First-principles data

| formula | symmetry | system | method | result | measured |
|---|---|---|---|---|---|
| cubic titanium trialuminide (TiAl3) | - | - | DFT-PBEsol | directionally averaged linear coefficient of thermal expansion (CTE) at 300 K 11.63 ppm/°C; overall Grueneisen parameter (T = 300 K) 1.622; Cp at 300 K 90.92 J/(mol K); entropy S at T = 298.15 K 91.56 J/(mol K) | TiAl3 (I4/mmm): linear thermal expansion coefficient 14 10⁻⁶/K; TiAl3 (I4/mmm): heat capacity 90.48 J/(mol K) (powder, 298.15 K, adiabatic calorimetry), standard entropy 92.4 J/(mol K) (powder, 298.15 K, adiabatic calorimetry) |
| NaNCO | R3m | - | DFT-PBEsol | lowest Γ-point phonon frequency excluding acoustic modes (imaginary reported as negative) 116.8 cm⁻¹; directionally averaged linear coefficient of thermal expansion (CTE) at 300 K 37.98 ppm/°C; linear thermal expansion coefficient perpendicular to the c axis at 300 K 52.78 ppm/°C; linear thermal expansivity along c at 300 K 8.370 ppm/°C; overall Grueneisen parameter (T = 300 K) 1.304; Cp at 300 K 75.56 J/(mol K) | heat capacity 86.6 J/(mol K) (298 K) |
| Na2Pb5Sn | P4/mmm, no. 123 | - | PET-OMAD, harmonic (on a structure that the potential relaxed and DFT didn't) | ω_upper/ω_lower of the lowest phonon gap (MLIP, 1 if none) 1.63; MLIP zero-point energy E_ZPE 13.8 meV atom⁻¹; vibrational contribution to the entropy at T = 298 K (ML potential) 433.6 J/(mol K); harmonic heat capacity at 298 K by a learned potential 196.8 J/(mol K) | - |
| Ba3F8Sr | Pm-3m, no. 221 | - | DFT-PBEsol | relative permittivity εr (electronic contribution, averaged over directions) 2.389; directionally averaged linear coefficient of thermal expansion (CTE) at 300 K 18.22 ppm/°C; overall Grueneisen parameter (T = 300 K) 1.700; Cp at 300 K 285.2 J/(mol K); entropy S at T = 298.15 K 370.0 J/(mol K); orientationally averaged refractive index in the long-wavelength limit 1.546 | - |
| Ag2K2Te4Zr | C222, no. 21 | - | r²SCAN+rVV10, harmonic | high-to-low edge ratio of the lowest-lying vibrational band gap at the r2SCAN level (1 if no gap opens) 1.18; zero-point energy EZP from r2SCAN phonons 18.7 meV atom⁻¹; r²SCAN-calculated S_vib at 298 K 427.5 J/(mol K) | - |
| 2H-SiC | P63mc | at 6 GPa | PET-OMAD-S (machine-learned potential) | lowest Γ-point phonon frequency excluding acoustic modes (imaginary reported as negative) 255.1 cm⁻¹; directionally averaged linear coefficient of thermal expansion (CTE) at 300 K 1.849 ppm/°C; linear thermal expansion coefficient perpendicular to the c axis at 300 K 0.931 ppm/°C; linear thermal expansivity along c at 300 K 3.685 ppm/°C; overall Grueneisen parameter (T = 300 K) 0.606; Cp at 300 K 26.58 J/(mol K) | SiC (6H, P63mc) at ambient pressure: linear thermal expansion coefficient 4.2 10⁻⁶/K (in the basal plane, 273 to 696 K); SiC (alpha, P63mc) at ambient pressure: heat capacity 26.8 J/(mol K) (ceramic, 298 K, sintered, drop calorimeter); SiC (hexagonal, P63mc) at ambient pressure: linear thermal expansion coefficient 4.68 10⁻⁶/K (along c, plateau value between about 400 and 800 K); SiC (phase not stated) at ambient pressure: linear thermal expansion coefficient 4.3 10⁻⁶/K (fibre), Grüneisen parameter 0.76 (300 K) |
| Ba4S3Se | Pm-3m, no. 221 | - | PET-OMAD-S (machine-learned potential) | directionally averaged linear coefficient of thermal expansion (CTE) at 300 K 14.42 ppm/°C; overall Grueneisen parameter (T = 300 K) 1.534; Cp at 300 K 197.52 J/(mol K); entropy S at T = 298.15 K 336.24 J/(mol K) | - |
| H2MoTa2 | Imm2, no. 44 | element: H | PBEsol, harmonic | ω_upper/ω_lower for the first phonon band gap (PBEsol, 1 if none) 4.45; E_ZPE from PBEsol phonons 114.6 meV atom⁻¹; S_vib (298 K, PBEsol) 105.5 J/(mol K); phonon band centre of the H sublattice (DFT-PBEsol) 1309 cm⁻¹; average force constant of the H atoms from DFT-PBEsol 104 N/m; PBEsol rms displacement of H along one axis at 0 K 0.1168 Å | - |
| Ga3AlAs4 | R3m | - | PET-OMAD-S (machine-learned potential) | lowest Γ-point phonon frequency excluding acoustic modes (imaginary reported as negative) 46.82 cm⁻¹; directionally averaged linear coefficient of thermal expansion (CTE) at 300 K 5.991 ppm/°C; linear thermal expansion coefficient perpendicular to the c axis at 300 K 5.912 ppm/°C; linear thermal expansivity along c at 300 K 6.150 ppm/°C; overall Grueneisen parameter (T = 300 K) 0.690; Cp at 300 K 185.12 J/(mol K) | - |
| CuH2Pd2 | I4/mmm, no. 139 | element: Pd | a learned potential, harmonic, at constant volume, on a structure that the potential relaxed and DFT didn't | harmonic heat capacity at 298 K by a learned potential 100.0 J/(mol K) | - |
| C2HfTa | P4/mmm, no. 123 | - | DFT-PBEsol | directionally averaged linear coefficient of thermal expansion (CTE) at 300 K 5.365 ppm/°C; overall Grueneisen parameter (T = 300 K) 1.799; Cp at 300 K 75.20 J/(mol K); entropy S at T = 298.15 K 79.28 J/(mol K) | C2HfTa (alloy, Fm-3m): linear thermal expansion coefficient 7.41 10⁻⁶/K (95.7% dense, 298 to 2273 K) |
| ClNO4Si3 | Cm, no. 8 | - | PBEsol, harmonic, at constant volume | constant-volume heat capacity at 298 K (PBEsol, harmonic approximation) 140.4 J/(mol K) | - |
| B20 cobalt monosilicide (CoSi) | - | at 4.5 GPa | PET-OMAD-S (machine-learned potential) | lowest Γ-point phonon frequency excluding acoustic modes (imaginary reported as negative) 197.8 cm⁻¹; directionally averaged linear coefficient of thermal expansion (CTE) at 300 K 8.062 ppm/°C; overall Grueneisen parameter (T = 300 K) 1.772; Cp at 300 K 42.48 J/(mol K); entropy S at T = 298.15 K 39.76 J/(mol K) | CoSi (P213) at ambient pressure: linear thermal expansion coefficient 10.4 10⁻⁶/K (300 K, dilatometry), heat capacity 10.6 cal/(mol K) (293 K), standard entropy 42.7 J/(mol K) (298 K) |
| cubic Laves phase Au2Na | - | - | PET-OMAD-S (machine-learned potential) | lowest Γ-point phonon frequency excluding acoustic modes (imaginary reported as negative) 52.05 cm⁻¹; directionally averaged linear coefficient of thermal expansion (CTE) at 300 K 13.00 ppm/°C; overall Grueneisen parameter (T = 300 K) 1.581; Cp at 300 K 74.31 J/(mol K); entropy S at T = 298.15 K 133.53 J/(mol K) | - |
| monoclinic LaTaO4 | P21/c | - | r²SCAN, harmonic | high-to-low edge ratio of the lowest-lying vibrational band gap at the r2SCAN level (1 if no gap opens) 1; zero-point energy EZP from r2SCAN phonons 61.9 meV atom⁻¹; r²SCAN-calculated S_vib at 298 K 131.4 J/(mol K) | - |
| KNi2S3 | R-3m, no. 166 | element: Ni | PBEsol, harmonic | ω_upper/ω_lower for the first phonon band gap (PBEsol, 1 if none) 1.14; E_ZPE from PBEsol phonons 42.0 meV atom⁻¹; S_vib (298 K, PBEsol) 173.4 J/(mol K); constant-volume heat capacity at 298 K (PBEsol, harmonic approximation) 133.2 J/(mol K); phonon band centre of the Ni sublattice (DFT-PBEsol) 224 cm⁻¹; PBEsol rms displacement of Ni along one axis at 298 K 0.105 Å | - |